DFT results

crystal	space group	case	functional	remark	result	experiment
GaAl2Sb3	Cc	Mg on Ga's site, in the growth that favours it most	r2SCAN+rVV10 with HSE06 band edges	-	formation energy with Fermi level at valence band top (charge 0) 0.95 eV; formation energy with Fermi level at valence band top (charge -1) 0.98 eV	-
Ca<sub>2</sub>ZnPN	P2<sub>1</sub>/m	absolute temperature 300 K	r2SCAN	-	frequency below which heat is carried (50%) 63 cm-1; frequency below which heat is carried (90%) 167 cm-1	-
Sr2RhCu2	Immm	-	r2SCAN	-	formation energy -0.14 eV/atom	-
AlTi<sub>4</sub>N<sub>3</sub>(10-10) slab	P6<sub>3</sub>/mmc	AlTi<sub>2</sub>N<sub>2</sub>-terminated, with Ti<sub>4</sub>N<sub>2</sub> beneath	r2SCAN	-	work function 4.14 eV	-
Na<sub>2</sub>Se(110) deposited on Ag<sub>2</sub>O(110)	-	-	r2SCAN+rVV10	-	work of separation 1.02 J/m²; shortest distance across 2.48 Å; interface dipole -0.79 eV	-
Rb2KInBr4	P2/m	-	r2SCAN	-	lowest optical phonon at the zone centre (negative if imaginary) 25.06 cm⁻¹; mean electronic relative permittivity 2.935; long-wavelength refractive index (mean over directions) 1.713	-
Cd<sub>3</sub>BeS<sub>4</sub>	P-43m	carriers: holes	full matrix elements in PBEsol, on HSE06's bands	-	hole mobility from full matrix elements 12 cm²/(V s)	-
WSe<sub>2</sub>(0001) deposited on MgTe<sub>2</sub>O<sub>5</sub>(110)	-	-	r2SCAN+rVV10 with HSE06 band edges	-	valence offset (film less substrate) 1.23 eV; conduction offset (film less substrate) -0.63 eV	-
ErS on diamond(110)	-	-	r2SCAN	-	interface energy 3.90 J/m²	-
chalcopyrite CuAlSe2	I-42d	-	r2SCAN	-	static dielectric constant 8.9	static permittivity 8.28 (in the basal plane, polarised infrared reflectivity)
CdCl2-type nickel iodide	-	-	HSE06	-	calculated band gap 2.37 eV	band gap 1.58 eV (7 K, photocurrent spectroscopy)
Cu<sub>2</sub>MgSiSeTe<sub>3</sub>	Cm	-	SevenNet-l3i5 (machine-learned potential)	-	formation energy -0.33 eV/atom	-
MnFe<sub>4</sub>Pt<sub>3</sub>Pd<sub>4</sub>	Pmmm	-	PBEsol	not the ground state	density of states within about 0.4 eV of the Fermi level 0.921 states/eV per atom; spin polarisation near the Fermi level -39.49 %; largest spin moment on one atom 3.604 μB	-
Si→Sn substitution at the NiSi(212)/Si(001) junction interface	-	1.69·10¹⁴ at./cm²	r2SCAN	the contact is strongly strained; an idealized interface; this method failed its lab check	segregation energy (from the interior of Si) -0.52 eV; segregation energy (from the interior of NiSi) -0.99 eV; partition energy (inside NiSi less inside Si) 0.47 eV	-
Zr(0001) deposited on As<sub>2</sub>S<sub>3</sub>(010)	-	-	r2SCAN+rVV10	this method failed a lab check: work of separation	work of separation 3.69 J/m²	-
C<sub>14</sub>H<sub>30</sub>Cl<sub>2</sub>N<sub>4</sub>O<sub>8</sub>	P1	at a pressure of 3 GPa	HSE06+D3(BJ)	-	calculated band gap 6.19 eV	-
Ni<sub>3</sub>Sn<sub>4</sub>(100) deposited on YOF(0001)	-	-	r2SCAN+rVV10	this method failed a lab check: work of separation	work of separation 0.58 J/m²	-
AuCu3-type ScIn<sub>3</sub>(111) slab	-	ScIn<sub>3</sub>-terminated, with ScIn<sub>3</sub> beneath	r2SCAN	-	surface energy 0.58 J/m2	-
La<sub>2</sub>NiIr	Amm2	-	r2SCAN	-	formation energy -0.55 eV/atom	-
PtHg	P4/mmm	-	r2SCAN-L	-	magnetic moment 0.00 μB/atom	-
Cu<sub>2</sub>SiTe<sub>3</sub>	Cc	Cu vacancy, 4a position with (x, y, z) = (0.01, 0.25, 0.5)	r2SCAN+rVV10 with HSE06 band edges	-	transition level above valence band (0/-1) 0.03 eV; transition level below conduction band (0/-1) 0.84 eV	-
HgPbO<sub>3</sub>	R3c	-	MACE-MPA-0 (machine-learned potential)	-	shear modulus (Hill average) 39.82 GPa; Young's modulus (Hill average) 106.3 GPa; elastic constant C11 183.5 GPa; elastic constant C12 103.6 GPa; elastic constant C13 73.22 GPa; elastic constant C33 128.6 GPa	-
Y3Pt2Zn	P4/mmm	-	r2SCAN	-	volume 21.5 Å³/atom	-
K<sub>5</sub>Eu<sub>2</sub>Si<sub>4</sub>O<sub>13</sub>F	P2<sub>1</sub>/m	-	r2SCAN	-	effective density of valence states at 300 K 5.9e+20 per cm³; distance to the next valence band of its spin 0.00 eV; distance to the valence top of the other spin 0.37 eV	-